Computed values

Calculations on VWRhPt in Pmmm with MACE-MPA-0 (machine-learned potential) yield an average volume per atom of 14.7 Å3/atom.
With DFT (PBEsol), we obtain for YB in Cmcm, #63 an average volume per atom of 17.8 Å3/atom.
Calculations on Ti₄NbCu₃ in P4/mmm, #123 with MACE-MPA-0 (machine-learned potential) (remark: doubtful: it relaxed to a cell whose proportions differ from the given one's by over 8%) yield an average volume per atom of 15.3 Å3/atom.
Calculations on FrPdSe₂ in Cmcm, #63 with r²SCAN+D3(BJ) (remark: doubtful: it relaxed to a cell whose proportions differ from the given one's by over 8%) yield an average volume per atom of 39.3 Å3/atom.
Calculations on Ba₅Ni in Cm, #8 with DFT (r2SCAN) yield an average volume per atom of 53.0 Å3/atom.
With rev-vdW-DF2, we obtain for CB₄Cl₆O in R3m, #160 an average volume per atom of 21.0 Å3/atom. In the lab, CB4Cl6O (R3m) shows a volume of 22.69 Å³/atom (292 K, diffraction).
Calculations on Bi₄As₂Se₃ in P-3m1, #164 with rev-vdW-DF2 yield an average volume per atom of 28.2 Å3/atom.
Calculations on Sr₂Cu₃O₂Se₂ in I4/mmm, #139 with DFT (r2SCAN) yield an average volume per atom of 16.7 Å3/atom.
Calculations on Cu₄ZnGe in P-1, #2 with DFT (r2SCAN) yield an average volume per atom of 12.5 Å3/atom.
With r²SCAN+rVV10, we obtain for Ca3SnSe4 in P4/mmm an average volume per atom of 26.2 Å3/atom.
With r²SCAN+U, we obtain for CaFeF₄ in C2/c, #15 an average volume per atom of 12.8 Å3/atom.
With r²SCAN+rVV10, we obtain for MnTi2S6 in C2/m an average volume per atom of 19.4 Å3/atom.